At the DFT-r2SCAN level, CaCu5-type SrPt5 (remark: metallic, and in good metals electrons carry most of the heat) shows an electronic thermal conductivity by Wiedemann Franz at 300 K of 42 W/(m K), a bulk over shear modulus of 2.36, a longitudinal sound speed of 4.18 km/s, a transverse sound speed of 2.18 km/s, a mean sound speed of 2.43 km/s, a Debye temperature of 273 K and a minimum lattice thermal conductivity of 0.67 W/(m K).
At the N12-SX level, ZnMoO4 (space group P2/c) shows a calculated widest gap near the Fermi level of 3.865 eV and a calculated gap between filled and empty levels of 3.865 eV. Experiment gives ZnMoO4 (P2/c) a band gap of 3.22 eV (wolframite).
According to DFT-HSE06, CaBi4O9 (space group P2/c, #13) has a calculated band gap of 2.19 eV.
At the PET-OMat-S (machine-learned potential) level, ZnPt2Ga (space group I4/mmm, #139) shows an energy of formation of -0.56 eV/atom.
According to DFT-r2SCAN, Ta2RuPt (space group I4/mmm, #139) has a lattice constant a of 4.068 Å and a lattice constant c of 7.699 Å.
According to DFT-r2SCAN, a (110)-oriented surface of Y2RhPd (space group Fm-3m, #225) (7.3 Å film) has a surface energy of 1.25 J/m2.
At the DFT (LDA) level, ScGe2 (space group Cmcm) shows a shear modulus of 69 GPa and a Young's modulus of 167 GPa.
According to r2SCAN+U, Ba2InMoO6 (space group I4/mmm) has a nearest neighbours (Mo–O) of 1.90 Å, a nearest neighbours (In–O) of 2.15 Å and a nearest neighbours (Ba–O) of 2.92 Å.
According to GLLB-SC, SrSnN2 (space group I-42d, #122) has a calculated band gap of 2.71 eV.
According to DFT-r2SCAN, CoCrS3 (space group P21/m, #11) (at 300 K) has a cubic forces at classical thermal displacements percent of harmonic of 15, a four phonon percent of heat carrying phonons scattering of 3 and a tunnelling percent of conductivity of 1.
At the HISS level, CuBS2 (space group I-42d) (-0.5% uniaxial strain along [110]) shows a calculated band gap of 3.26 eV. Measurements on CuBS2 (I-42d) find an optical gap of 3.61 eV (at an unstated temperature, by diffuse reflectance, on a powder).
According to DFT-r2SCAN, LiFe3Ir4 (space group P4/mmm, #123) has a volume of 13.0 Å³/atom.
At the r2SCAN+rVV10 level, Ag2AuPSe4 (space group I-4, #82) shows an energy above hull of 106 meV/atom, a cohesive energy of 3.10 eV/atom, a density of 6.44 g/cm³ and a formation energy with spin-orbit coupling of -0.032 eV/atom.
At the DFT-HSE06 level, a slab cut parallel to the (101) plane of BaCaAsF (about 8 Å thick (on the ordered crystal's own axes), with Pb for the outermost Ca) shows an electron affinity of 2.55 eV.
According to DFT-HSE06, Pd8Bi2Te (space group C2/m, #12) has a calculated band gap with spin-orbit coupling of 0.00 eV.
According to OFR2, LuCoC2 (space group Amm2) has a net moment of 0.00 μB/atom.